First-principles data

NbCu in Cmcm
functional: DFT (r2SCAN)
bulk modulus: 173 GPa

C30H12O4 in P-1, #2
functional: HLE17
calculated band gap: 1.69 eV
expt.: C30H12O4 (P-1): optical gap 2.2 eV (film, UV-vis absorption onset)

cubic GaAs(110) on top of zinc-blende BN(110), fit 2
functional: r²SCAN+rVV10
work of separation: 0.147 J/m²
shortest distance across: 2.15 Å
interface dipole: -0.0224 eV

monoclinic SrSiO3(11-1) on top of tetragonal Ba4As2O(001)
functional: r²SCAN+rVV10
work of separation: 0.56 J/m²
shortest distance across: 2.55 Å
interface dipole: -0.07 eV

Ti3TaC4 in Cmmm
functional: DFT (r2SCAN)
vibrational free energy (50 K): 80 meV/atom
vibrational free energy (100 K): 79 meV/atom
vibrational free energy (200 K): 73 meV/atom
vibrational free energy (298 K): 62 meV/atom
vibrational free energy (1000 K): -153 meV/atom

Nb1 Ni1 V4 in F-43m, #216
functional: DFT-PBEsol
remark: without LO-TO splitting
highest zone-center phonon frequency: 404 cm-1

C4 Nb2 Ti1 W1 in R3m, #160, (11-20) facet, 4.6 Å slab
functional: DFT-PBEsol
density of states within about 0.2 eV of the Fermi level: 0.523 states/eV per atom

Br1 Cl4 Li1 in P-1, #2
functional: r²SCAN+rVV10 shifted to the HSE06 gap
onset of direct absorption at 1 per μm: 3.27 eV
calculated onset above band gap: 0.04 eV
onset of direct absorption at 10 per μm: 3.45 eV
direct absorption at 589 nm: 0.00 per μm
efficiency of an ideal solar cell 0.5 μm thick by direct absorption: 2.4 %

Ca3 N4 W1 in Pmn21, #31
functional: DFT (r2SCAN)
calculated band gap: 3.14 eV

BaSrCl4 in R-3m
functional: r²SCAN+rVV10
quadrupole coupling size (Sr): 3.08 MHz
highest NQR line (Sr): 0.514 MHz

Bi2 O4 Ra1 in C2/m, #12
functional: r²SCAN+rVV10 shifted to the HSE06 gap
refractive index at long wavelengths: 2.16
electronic permittivity: 4.66
refractive index at 589 nm: 2.24
birefringence at long wavelengths: 0.094
birefringence at 589 nm: 0.119
Abbe number: 19

Ba2 Pd1 in R3m, #160
functional: r²SCAN+rVV10
resistivity times mean free path along worst axis: 49.3 ×10⁻¹⁶ Ω m²